First-principles data

Task: estimate the HSE06 result for Rb2FeO3 (Cmcm).
Answer: HSE06 band gap 1.82 eV

Task: estimate the HSE06 result for Sn2I (P-3m1, #164).
Answer: HSE06 band gap 0.08 eV

Q: What does HSE06 give for CrMnCuO4 (P4122, #91)?
A: The HSE06 band gap is 0.82 eV.

Task: estimate the HSE06 result for TlOs2O4(PO4) (C2).
Answer: HSE06 band gap 1.74 eV

As measured, Ga2NiS4 (P-3m1) has an optical gap of 1.5 eV (trigonal layered, single crystal, reflectance with Kramers-Kronig analysis).
Task: estimate the HSE06 result for Ga2NiS4 (P-3m1, #164).
Answer: HSE06 band gap 2.13 eV

Q: What does HSE06 give for Co3O5 (C2/c, #15)?
A: The HSE06 band gap is 1.50 eV.

Q: What does HSE06 give for TiWO4 (C2/m)?
A: The HSE06 band gap is 0.00 eV.

Q: What does HSE06 give for VCrO3 (R3c, #161)?
A: The HSE06 band gap is 2.13 eV.

Task: estimate the HSE06 result for alpha-TiNI (Pmmn, #59).
Answer: HSE06 band gap 0.54 eV

Q: What does HSE06 give for TlZnMoO5H (Pnma, #62)?
A: The HSE06 band gap is 3.94 eV.

Task: estimate the HSE06 result for MoFeMn2O6 (R3, #146).
Answer: HSE06 band gap 0.82 eV

Task: estimate the HSE06 result for Na3Fe4O8 (P1).
Answer: HSE06 band gap 1.62 eV